Calculated properties

Formula & Symmetry & System & Method & Remark & Calculated E_gap [eV] & expt. \\
\hline
BST 50/50 & P4/mmm, #123 & - & PBEsol & - & 1.8 & BaSrTi2O6 (alloy, Pm-3m): band gap 3.46 eV (film, optical absorption edge) \\
PdCu14Al & Amm2, #38 & - & r²SCAN & - & 0.0 & - \\
Ca3PCl3 & Cmmm, #65 & - & HSE06 & - & 2.8 & - \\
MgCd2Te3 & Cmc21, #36 & at the lattice parameters of MgHg2Te3 & TM & - & 1.6 & - \\
silver(I) hexafluoroantimonate & Fm-3m, #225 & - & r²SCAN & - & 2.2 & - \\
SrCu6F8 & R-3, #148 & (0001) biaxial strain, ε = +1.5% & GW (G0W0 from PBEsol) & - & 1.4 & - \\
zinc telluride & P-3m1, #164 & - & HSE06+D3(BJ) & - & 1.7 & ZnTe (F-43m): band gap 2.26 eV \\
SrPtBr6 & C2/c, #15 & - & HSE06 & - & 2.4 & - \\
Cs2CuAuCl2Br4 & I4/mmm, #139 & uniaxial [100] strain of -3% & PBE0 & - & 1.8 & - \\
AgGaSnO4 & I-4 & - & r²SCAN & - & 0.9 & - \\
Pb2Bi2S3Po2 & P-3m1, #164 & - & optB88-vdW & - & 0.3 & - \\
HoNi2Ge2(100) slab & I4/mmm, #139 & 4.0 Å thin film & PBEsol & not the ground state & 0.0 & - \\